Simulation summary

Compound & Symmetry & System & Theory & Remark & Result & measured \\
\hline
tetragonal CsBi₄F₁₃ & I4̄ & - & r2SCAN shifted to the HSE06 gap with spin–orbit coupling & - & n∞ 1.76; optical dielectric constant 3.10; n(589 nm) 1.79; optical anisotropy Δn in the long-wavelength limit 0.003; Δn at 589 nm 0.002; Abbe value 38 & - \\
tetragonal Fr₂PdI₂Cl₄ & I4/mmm & - & r2SCAN+rVV10 & - & m*_DOS (electrons) 0.76 mₑ; Nc at 300 K 1.6e+19 per cm³; energy difference between the first and second conduction bands 0.73 eV; effective mass of a hole (m*h) 1.5 mₑ; density of states effective mass of holes 4.9 mₑ; VB effective density of states at 300 K 2.7e+20 per cm³ & - \\
triclinic C₁₁H₁₆N₂O₆Zn & P1 & - & r2SCAN+rVV10 & - & hole mass 4° off the a-axis 2.2 mₑ; effective hole mass along a direction 18 degrees from the crystallographic b axis 21 mₑ & - \\
urea (CH₄N₂O) & P4̄2₁m & at 2 GPa & HSE06+D3 & - & V/N 8.1 Å³/atom & CH4N2O (P-421m) at ambient pressure: volume = 9.11 Å³/atom (293 K, diffraction) \\
monoclinic InGa₂N₃ & Cc & - & DFT-r2SCAN & - & F_vib(50 K) 72 meV/atom; F_vib(100 K) 71 meV/atom; F_vib(200 K) 62 meV/atom; F_vib(298 K) 47 meV/atom; F_vib(600 K) -34 meV/atom; F_vib(1000 K) -197 meV/atom & - \\
monoclinic MgIn₂F₄ & C2/c & - & DFT-r2SCAN & - & m*_DOS (electrons) 2.0 mₑ; Nc at 300 K 7e+19 per cm³; energy difference between the first and second conduction bands 0.67 eV; effective mass of a hole (m*h) 0.68 mₑ; density of states effective mass of holes 1.1 mₑ; VB effective density of states at 300 K 3e+19 per cm³ & - \\
triclinic Sr₄Zr₄O₁₁ & P1 & - & DFT-r2SCAN & - & 1D u_rms(Sr) at 0 K 0.043 Å; 1D u_rms(Zr) at 0 K 0.033 Å; 1D u_rms(O) at 0 K 0.062 Å & - \\
tetragonal Hf₃Ir₅B₂ & P4/mbm & conduction-band electrons & r2SCAN with spin–orbit coupling & The undoped crystal's own electrons and holes change the coefficient by 10 μV/K or more up to 10²¹ per cm³ at 300 K, up to 10²¹ at 600 K and up to 10²¹ at 900 K, and the second set's often at heavier doping and lower temperature too. Those values hang on the overlap, and on giving electrons and holes the same relaxation time. r2SCAN can close a real gap. HSE06 gives these bands no gap & thermopower at 900 K for a doping level of 1e+18 cm⁻³ -4 μV/K; thermopower at 900 K for a doping level of 1e+19 cm⁻³ -4 μV/K; thermopower at 900 K for a doping level of 1e+20 cm⁻³ -3 μV/K; thermopower at 900 K for a doping level of 1e+21 cm⁻³ -3 μV/K & - \\
tetragonal CsRbIrCl₄Br₂ & I4̄m2 & - & DFT (LDA) & - & average DOS within approximately ±0.2 eV of the Fermi level 0.874 states/eV per atom; spin polarization near the Fermi level -44.29 %; max. atomic spin moment ms 0.523 μB & - \\
tetragonal Cu₂ScO₄ & I4₁/a & - & r2SCAN and PBEsol+U & - & optical dielectric constant 10.0; ionic contribution to the dielectric constant 7.21; index of refraction 3.17; birefringence 0.580; below-bandgap Fresnel reflectance 0.270; optical polarizability 12.4 Å³ per formula unit & - \\
a-Sc₂O₃ on top of single-layer MoTe₂ & - & - & dielectric-dependent PBE0 & a learned potential made the glass; this method failed its lab check & calculated gate dielectric bandgap 5.777 eV & - \\
cubic ScCdNi₄ & F4̄3m & +2% uniaxial strain along [001], other dimensions held & DFT-r2SCAN & without LO-TO splitting & top zone-centre optical mode 329 cm-1 & - \\